First-principles data

crystal & space group & case & theory & remark & result & experiment \\
\hline
Fe6Pd5Au & Immm & - & DFT-r2SCAN & - & mean Bader effective charge Q_B of Fe 0.59 e; mean Bader effective charge Q_B of Pd -0.55 e; mean Bader effective charge Q_B of Au -0.78 e & - \\
magnesium antimonide (10-11)/Ba2HfS4 (110) interface & - & - & r²SCAN+rVV10 with HSE06 band edges & - & barrier height for holes going from Mg3Sb2 to Ba2HfS4 2.07 eV; barrier height for electrons going from Ba2HfS4 to Mg3Sb2 0.97 eV & - \\
triclinic Ni3Sn2Sb2 & #1 & neutral vacancy on the nickel sublattice (next to 2 Ni, 3 Sb and 3 Sn), supercell size: 35 atoms & DFT-r2SCAN & - & average outward displacement of the defect's nearest neighbors -0.040 Å; largest displacement magnitude among host-lattice atoms 0.155 Å & - \\
rhombohedral ordered Hf0.5Ti0.5C & #166 & fluorine interstitial defect & DFT-r2SCAN & with one C atom pushed out of its site, with the framework broken & binding energy (BE) of one additional F atom 1.47 eV & - \\
tetragonal CmMnPO & #129 & - & DFT-r2SCAN & - & atomic volume 17 Å³ per atom & - \\
C13H8N4O & P-1 & - & r²SCAN+rVV10 shifted to the HSE06 gap & - & direct optical absorption onset E_onset at 1 μm⁻¹ 4.34 eV; theoretical energy difference ΔE (absorption onset minus band gap) 0.11 eV; direct optical absorption onset E_onset at 10 μm⁻¹ 4.61 eV; 589 nm absorption coefficient due to k-conserving transitions 0.00 per μm; ideal solar cell efficiency for a 0.5 μm thick absorber with direct absorption only 0.0 % & - \\
LaMnNiP2 & I-4m2 & - & DFT-r2SCAN & - & site-resolved magnetic moment (La) 0.13 Bohr magnetons; site-resolved magnetic moment (Mn) 3.33 Bohr magnetons; site-resolved magnetic moment (Ni) 0.14 Bohr magnetons; site-resolved magnetic moment (P) -0.04 Bohr magnetons & - \\
germanium (110) covered by strontium pyrotantalate (010), lattice match 2 & - & - & r²SCAN+rVV10 & - & ideal work of separation (W_sep) 0.428 J m⁻²; shortest distance across the interface 2.06 Å; interface dipole (ID) -1.27 eV & - \\
tetragonal Sc5BSe4 & #87 & (1 0 1) face, outermost layer Sc, subsurface Se & DFT-r2SCAN & - & WF 2.9 eV & - \\
Mg4FeRh6P6 & Im-3m & - & DFT-r2SCAN & - & atomic volume 14 Å³ per atom & - \\
Ca2P2O7·2H2O & P-1 & - & DFT-r2SCAN & - & one-dimensional r.m.s. amplitude of vibration of calcium atoms at 0 K 0.049 Å; one-dimensional r.m.s. amplitude of vibration of hydrogen atoms at 0 K 0.136 Å; one-dimensional r.m.s. amplitude of vibration of phosphorus atoms at 0 K 0.042 Å; one-dimensional r.m.s. amplitude of vibration of oxygen atoms at 0 K 0.063 Å & - \\
orthorhombic Cr2NiPd6 & #69 & - & r²SCAN + SOC & - & magnetic anisotropy energy density 1.47 MJ/m³; E_MCA 0.39 meV per magnetic atom & - \\
triclinic Ba2Cu2CrF12 & #2 & - & PBEsol+U & - & high-frequency dielectric constant ε_∞ 2.97; ionic part of the relative permittivity 8.78; refractive index (RI) 1.72; n_max − n_min 0.069; optical reflectivity at photon energies below E_g 0.070; electronic polarisability 21.4 Å³ per formula unit & - \\
orthorhombic MgHf5Rh6 & #71 & - & DFT-r2SCAN & - & reflectance dip wavelength 510 nm; dip reflectivity R_dip 34 % & - \\
rhombohedral BaPb3 & #166 & - & DFT (LDA) & - & DOS near E_F (about ±0.4 eV) 0.523 states/eV per atom & - \\
trigonal Fe6CN2 & #162 & at 10 GPa & DFT-PBEsol & - & relative change in volume ΔV/V_0 -3.670 % & - \\
TiMn2 Laves phase & - & - & optB86b-vdW & - & ΔH_f -0.3 eV per atom & formation enthalpy -86.75 kJ/mol, or -0.2997 eV/atom (298 K, drop calorimetry) \\
WRhPt & I4mm & - & DFT-r2SCAN & - & atomic volume 15 Å³ per atom & - \\
monoclinic AgB2AsO6 & #15 & - & r²SCAN+rVV10 & - & B/G ratio 1.85; compressional wave velocity 4.26 km s⁻¹; transverse elastic wave velocity v_t 2.39 km s⁻¹; average sound velocity 2.66 km s⁻¹; T_Debye 349 K; κ_min 0.98 W m⁻¹ K⁻¹ & - \\
trigonal LaMg2Si2 & #164 & - & BEEF-vdW & - & ΔH_f -0.3 eV per atom & - \\
Ca6SnO8 & Fm-3m & at 1.5 GPa & DFT-PBEsol & - & softest optical mode frequency at q = 0 (negative if unstable) 127.9 1/cm; direction-averaged lattice contribution to the thermal conductivity at 300 K 8.923 W m⁻¹ K⁻¹; isotopically pure lattice thermal conductivity κ_pure at 300 K, averaged over x, y and z 9.043 W m⁻¹ K⁻¹ & - \\
rhombohedral K3Sc3NpS8 & #166 & - & DFT-HSE06 & - & theoretical E_g^dir 3.01 eV & - \\
orthorhombic MoSb & #62 & - & r²SCAN+rVV10 & - & ρ 9.30 g/cm^3; atomisation energy per atom 4.27 eV per atom; DOS(E_F) 0.504 per eV per atom & - \\
WIr3 on top of gallium arsenide (001) & - & - & DFT-r2SCAN & - & interfacial energy γ 1.62 J m⁻² & - \\